Simulation summary

When Rb3Na8Ca2H7 [I4/mmm, no. 139] is calculated with r²SCAN, the calculated bandgap energy is 0.00 eV.
When ordered MoSb0.5P0.5 [P-6m2, no. 187] is calculated with r²SCAN, the calculated bandgap energy is 0.00 eV.
We ran LDA on antifluorite Na2Se and found that its calculated bandgap energy is 2.02 eV.
When TiTa3Al2C2 [P3m1, no. 156] is calculated with r²SCAN, the calculated bandgap energy is 0.00 eV.
When Ba2FeNbO6 [P4/mmm, no. 123] (-1.5% equibiaxial strain in (001)) is calculated with PBE (remark: not the ground state), the calculated bandgap energy is 0.00 eV.
When CuGeP2 [I-42d, no. 122] is calculated with LDA, the calculated bandgap energy is 0.00 eV.
We ran r2SCAN+rVV10 on Rb2Te9 [C2, no. 5] and found that its calculated bandgap energy is 0.38 eV.
Experiment gives unstrained Li3Sb (β, Fm-3m) a band gap of 1.25 eV. We ran HSE06@PBE on Li3Sb [Fm-3m] (-1.6% uniaxial strain along [110]) and found that its calculated bandgap energy is 1.14 eV.
When CuAu-ordered Al0.5Ga0.5As is calculated with HSE06, the calculated bandgap energy is 1.52 eV.
In the lab, unstrained La2O3 (P-3m1) shows a band gap of 5.7 eV. When hexagonal La2O3 [P-3m1, no. 164] (+2.4% equibiaxial strain in (0001)) is calculated with PBE, the calculated bandgap energy is 3.62 eV.
We ran HSE06 on ordered Cs0.5Na0.5InTe2 [I422, no. 97] and found that its calculated bandgap energy is 1.72 eV.
We ran HSE06 on ScInAl2N4 [I-4] (+2.4% uniaxial strain along [001]) and found that its calculated bandgap energy is 3.70 eV.
Measurements on unstrained Si (4-layer polytype, P63/mmc) find a band gap of 1.2 eV (optical transmission). When hexagonal diamond Si [P6_3/mmc, no. 194] (+3% equibiaxial strain in (10-10)) is calculated with B3LYP, the calculated bandgap energy is 1.34 eV.
When ZnSe (F-43m) is measured, the band gap is 2.82 eV. We ran PBE0@PBE on ZnSe and found that its calculated bandgap energy is 3.18 eV.
When LiC6Br [P-6m2, no. 187] is calculated with HSE06, the calculated bandgap energy is 0.12 eV.
We ran GW (G0W0 from PBE) on cubic SrF2 [Fm-3m] (-3.6% biaxial strain in the (001) plane) and found that its calculated bandgap energy is 10.20 eV.